Computed values

Task: estimate the r2SCAN meta-GGA result for WC-type VN (P-6m2).
Answer: ρ 6.36 g/cm³, decomposition energy (negative if stable) -188 meV/atom, cohesion energy 6.09 eV atom⁻¹ and DOS at E_F 0.10 per eV per atom
Experimentally, VN (Fm-3m) has a density of 6.13 g/cm³ (298 K). Experimentally, VN (NaCl type, Fm-3m) has a cohesive energy of 6.34 eV per atom.

Task: estimate the WC result for FeGe2 (iron digermanide) (P4/mmm, tetragonal) (alternating spin-up and spin-down (110) planes).
Answer: DOS near E_F (about ±0.4 eV) 0.580 states/eV per atom and maximum local spin moment 0.000 μB
Measurements on FeGe2 (I4/mcm) find an ordered moment of 1 μB (for Fe, 4.2 K, approximate).

Task: estimate the TPSSh result for BaSrSi (F-43m, cubic).
Answer: calculated VBM–CBM gap 0.52 eV

Q: What does r2SCAN meta-GGA give for Na3Mg(CO3)(PO4) (P21/m) (at 300 K)?
A: The lattice thermal conductivity κ_L of an individual 100 nm crystallite along the a axis is 1.5 W m-1 K-1, the lattice thermal conductivity κ_L of an individual 100 nm crystallite along the b axis is 1.9 W m-1 K-1 and the c-axis lattice thermal conductivity of a single 100 nm grain is 1.6 W m-1 K-1.

Q: What does r2SCAN meta-GGA give for LaAuSn (P63mc, hexagonal)?
A: The C_abs/V of a small sphere in water (400–700 nm) is 16 μm²/μm³ and the C_abs/V of a small sphere in water (700–1350 nm) is 2.1 μm²/μm³.

Q: What does r²SCAN+rVV10 give for BaSbSe2F (P-1)?
A: The average net Bader charge per Ba atom is 1.60 e, the average net Bader charge per Sb atom is 0.96 e, the average net Bader charge per Se atom is -0.85 e and the average net Bader charge per F atom is -0.86 e.

Q: What does WC give for SrAg3Ga (I4mm, tetragonal) (using the SrZn3Ga cell parameters)?
A: The DOS near E_F (about ±0.2 eV) is 0.449 states/eV per atom.

Task: estimate the r2SCAN meta-GGA result for AgAu6Bi (P4/mmm, tetragonal).
Answer: unscreened plasma energy of the conduction electrons 5.81 eV, minimum unscreened plasma energy over polarizations 5.59 eV, plasmonic quality factor −ε_1/ε_2 at 633 nm 1.0, solar absorptivity of the opaque material 28 %, daylight transmission at 10 nm thickness 27 % and spectral width of the hyperbolic regime 0.00 eV

Task: estimate the r2SCAN meta-GGA result for Pt6Zn5Al (Immm, orthorhombic).
Answer: second-order elastic constant C44 85.2 GPa, second-order elastic constant C55 119 GPa and second-order elastic constant C66 83.4 GPa

Q: What does DFT (PBEsol) give for TaW2Ge6 (C222)?
A: The lowest optical phonon frequency at Γ (imaginary shown as negative) is 103.3 cm⁻¹, the λ_e-ph is 0.450 and the electron mean free path (EMFP) at room temperature is 4.566 nm.

Task: estimate the r²SCAN+U result for Li3Ni5OF11 (P1, triclinic).
Answer: density-of-states mass of conduction electrons 11 mₑ, effective conduction band density of states (300 K) 9.2e+20 cm^-3, energy separation to the next conduction band of the same spin 0.02 eV, opposite-spin CB edge relative to the overall CB minimum 0.19 eV, effective mass (holes) 7.1 mₑ and m_h* (DOS) 5.2 mₑ

Task: estimate the r²SCAN+rVV10 result for tetragonal NiF2(110) covered by cubic ScN(100).
Answer: work of separation per unit area 0.85 J m-2, shortest nearest-neighbour distance across the interface 2.18 Å and interface dipole -1.43 eV

Task: estimate the r2SCAN meta-GGA result for La3Mn2C3 (I4/mmm, tetragonal).
Answer: net magnetization 0.00 Bohr magnetons per atom

Q: What does r2SCAN meta-GGA give for La3ScAl2O9 (P-3m1, trigonal)?
A: The 3p-projected electron count per Al site in the occupied bands is 0.6, the aluminum 3p band centre (filled states only, valence band top at zero) is -3.68 eV, the 2p-projected electron count per O site in the occupied bands is 5.0 and the oxygen 2p band centre (filled states only, valence band top at zero) is -2.07 eV.

Q: What does r2SCAN meta-GGA give for DyPaMoO6 (P42nm, tetragonal) (remark: 4f levels left out)?
A: The energy above the ground-state hull is 198 meV/atom, the ρ is 7.78 g/cm³ and the net magnetic moment excluding 4f moments is 2 μB per formula unit.

Q: What does r2SCAN meta-GGA give for Ni2Ag3 (R-3m, rhombohedral) (using the Pt2Ag3 cell parameters)?
A: The lowest optical phonon frequency at Γ (imaginary shown as negative) is 31.75 cm⁻¹.

Task: estimate the PBEsol+D3(BJ) result for CdSnBi2 (Fm-3m, cubic) (at 1.5 GPa).
Answer: DOS near E_F (about ±0.2 eV) 0.568 states/eV per atom and mean magnitude of the group velocity on the Fermi surface 8.776 10⁵ m/s

Q: What does r2SCAN meta-GGA give for Co2Rh3Pt2 (Cmmm, orthorhombic)?
A: The largest spin magnetic moment in an atom-centered sphere is 2.27 μB.

Q: What does r²SCAN+rVV10 give for Y6RuSb2 (P-62m)?
A: The cell volume per atom is 27.0 Å3/atom.

Task: estimate the DFT (PBEsol) result for Fe4RuSi5 (Pmma, orthorhombic).
Answer: compression modulus 261 GPa

Q: What does r²SCAN+rVV10 give for tetragonal Cu2ZnGeSe4(001) covered by L10 MnPt(001)?
A: The shortest nearest-neighbour distance across the interface is 2.55 Å and the interface dipole is -0.247 eV.

Task: estimate the r²SCAN+SOC result for Zn3STe2 (P63mc, hexagonal).
Answer: orientationally averaged effective hole mass (harmonic average) 0.245 mₑ

Task: estimate the a hybrid's calculation of manganese's light (HSE06 ΔSCF on r²SCAN+U's structure, scaled to measurement) result for SrMgF4 (strontium magnesium fluoride) (Cmc21, orthorhombic).
Answer: Mn²⁺ emission energy 1.983 eV

Q: What does r²SCAN+U give for the (111) facet of Mg3MnO2(BO3)2 (C2/m, monoclinic) (O termination above a half layer of Mg2B2, O, O, O and MgMn)?
A: The occupied surface-state energy relative to the VBM is 0.54 eV, the unoccupied surface-state position below the conduction band edge is 0.21 eV and the scalar surface stress ½ Tr f (positive if tensile) is 0.5 N/m.